DFT results

crystal; space group; method; volume per atom [A^3/atom]; experiment
Ni3 Sb4 Zr3; I4̄3d, #220; HSE06+D3; 17.6; volume 18.60 Å³/atom (295 K, diffraction)
Mo13 Ta1 W2; P4/mmm, #123; HSE06 hybrid DFT; 15.6; -